{"compound": "La3PdZn3", "space_group": "Imm2", "method": "r²SCAN", "magnetization [T]": 0.013, "P(E_F) [%]": 6}
{"compound": "tetragonal Heusler Rh₂MnSb", "method": "r²SCAN", "magnetization [T]": 0.85, "P(E_F) [%]": 5}
{"compound": "Rb₃Sc₂PuS₆", "space_group": "C2/m", "method": "r2SCAN+rVV10", "magnetization [T]": 0.19}
{"compound": "rhombohedral La₂NiMnO₆", "method": "r2SCAN+U", "magnetization [T]": 0.50, "observed": "La2NiMnO6 (P21/c): saturation moment per atom 0.42 μB (polycrystal, magnetization at 5 K)"}